DFT results

- Ni2SrGe (space group R-3m, rhombohedral): TPSS (remark: doubtful: it includes the strain energy of another functional's geometry) formation enthalpy -0.38 eV/atom
- AuNbTi (space group P4/nmm, tetragonal): HSE06 formation enthalpy -0.29 eV/atom
- Ra2CaReO6 (space group Fm-3m): r²SCAN formation enthalpy -2.72 eV/atom
- Tl3AgTe2 (space group P21/c, monoclinic): LDA (remark: doubtful: it includes the strain energy of another functional's geometry) formation enthalpy -0.17 eV/atom; vs measured: formation enthalpy -147.3 kJ/mol (298 K, EMF)
- CuAg2SbTe4 (space group I-42m, tetragonal): HSE06 (remark: doubtful: it includes the strain energy of another functional's geometry) formation enthalpy -0.10 eV/atom
- Ag3Rb10O4 (space group R-3m, rhombohedral): r2SCAN+rVV10 formation enthalpy -0.74 eV/atom
- KTh2P3O12 (space group C2/c, monoclinic): r²SCAN formation enthalpy -3.14 eV/atom
- In2AsTe (space group P4/mmm, tetragonal): r²SCAN formation enthalpy -0.23 eV/atom
- Al3Ba10Ge7 (space group P63/mcm, hexagonal): r²SCAN formation enthalpy -0.63 eV/atom
- P2TeSe6 (space group R3): r2SCAN+rVV10 formation enthalpy -0.07 eV/atom
- PuCa2TlCl8 (space group P2/m, monoclinic): r2SCAN+rVV10 formation enthalpy -2.38 eV/atom
- PtCuY2 (space group Fm-3m, cubic): LDA formation enthalpy -0.74 eV/atom
- FeMg4S5 (space group R-3m, rhombohedral): r²SCAN formation enthalpy -1.40 eV/atom
- GaAlB2O6 (space group R-3, rhombohedral): HSE06 formation enthalpy -2.53 eV/atom
- Sr4Al6O16S (space group I-43m, cubic): r²SCAN formation enthalpy -3.10 eV/atom
- Au2KCsCl8 (space group P-1, triclinic), periodic 2/2 multilayer: HSE06 formation enthalpy -1.00 eV/atom
- MoWNbTa (space group P4mm, tetragonal): LDA formation enthalpy -0.13 eV/atom
- Al4Nb3 (space group I4/mmm, tetragonal): PET-OMAD-S (machine-learned potential) formation enthalpy -0.14 eV/atom
- Pr24Mg7Ir (space group P4/mmm): r²SCAN formation enthalpy -0.03 eV/atom
- LaRh3As2 (space group C2/m): r²SCAN formation enthalpy -0.96 eV/atom
- NpBeSrN3 (space group P21/m, monoclinic): r²SCAN formation enthalpy -1.29 eV/atom
- Al2S2Se (space group C2/m, monoclinic): r2SCAN+D3(BJ) formation enthalpy -1.16 eV/atom
- ZrC2N4 (space group Aea2, orthorhombic): r2SCAN+rVV10 formation enthalpy -0.63 eV/atom
- ZnCdSr2O2Te2 (space group P3m1, trigonal): SCAN+rVV10 formation enthalpy -1.74 eV/atom
- C4H10INO (space group P21/c): r2SCAN+rVV10 formation enthalpy -0.29 eV/atom
- CdPo (space group F-43m, cubic): HSE06+D3 formation enthalpy -0.25 eV/atom
- MnNb2Zr (space group P4/mmm, tetragonal): LDA (remark: doubtful: it includes the strain energy of another functional's geometry) formation enthalpy 0.05 eV/atom
- PdCs2BrCl3 (space group Amm2, orthorhombic): r2SCAN+rVV10 formation enthalpy -1.61 eV/atom
- ZnAl2SnO6 (space group R3): PBEsol formation enthalpy -2.35 eV/atom
- CaNiGa2 (space group Cmcm): SevenNet-0 (machine-learned potential) formation enthalpy -0.52 eV/atom
- YLiSSe (space group R3m, rhombohedral): MACE-MPA-0 (machine-learned potential) formation enthalpy -1.78 eV/atom
- Al7Ag4Ca3 (space group C2/m, monoclinic): r²SCAN formation enthalpy -0.29 eV/atom